With r2SCAN, we obtain for IO₈Rb₃Sr₃ (R-3m) a VB1–VB2 splitting of 0.00 eV.
Calculations on CuGdOSe (P4/nmm) (uniaxial [100] strain of +2.25%, laterally clamped) with MACE-MPA-0 (machine-learned potential) (remark: without LO-TO splitting) yield a highest optical phonon frequency at Γ of 461 cm⁻¹.
With r2SCAN, we obtain for the (011) facet of Cs₂Hf₂KMo₂N₈Rb (P2₁) a surface energy of 1.18 J m-2.
With r²SCAN+rVV10, we obtain for C₁₈H₁₈Cu₃N₁₈Na₂O₆ (P-1) a single-crystal elastic constant C44 of 9.1 GPa, a single-crystal elastic constant C55 of 7.8 GPa, a single-crystal elastic constant C66 of 13.5 GPa, a single-crystal elastic constant C14 of 3.6 GPa, a single-crystal elastic constant C15 of 1.7 GPa and a single-crystal elastic constant C16 of -4.7 GPa.
Calculations on Hf₆Zn₇ (R-3m) with r2SCAN yield a DOS at E_F with SOC of 0.49 per eV per atom and a SOC-corrected cohesive energy of 3.83 eV atom⁻¹.
With r²SCAN+rVV10, we obtain for K2Sc2Bi2Se (I4/mmm) an imaginary dielectric function ε_2 (interband only) at 3 eV of 9.0 and an imaginary dielectric function ε_2 (interband only) at 5 eV of 5.0.
Calculations on As₂Mn₃O₈ (P2₁/c) with r²SCAN+U yield an E_hull of 0.0 meV atom⁻¹ and a calculated density of 4.32 g/cc.
With r2SCAN, we obtain for AcN₄PZn₂ (I-42m) a formation energy from the elements of -0.81 eV atom⁻¹.
Calculations on CuPd₅Y₆ (Cmmm) with r2SCAN yield a formation energy from the elements of -0.78 eV atom⁻¹.
Calculations on YAgSe2 (P-421m) with r2SCAN yield a K/μ of 2.08, a longitudinal acoustic velocity of 4.01 km s⁻¹, a sound velocity v_T (shear mode) of 2.17 km s⁻¹, a mean sound velocity v_m of 2.42 km s⁻¹, a T_D of 248 K and a minimum lattice thermal conductivity κ_min of 0.55 W/(m K).
Calculations on Al₄NiTm (Cmcm) with r2SCAN yield a formation energy from the elements of -0.57 eV atom⁻¹.
With r²SCAN+D4, we obtain for Ca₂N (R-3m) a bulk modulus B of 37 GPa. Experimentally, it has a bulk modulus of 45 GPa (synchrotron powder XRD in a diamond-anvil cell at room temperature).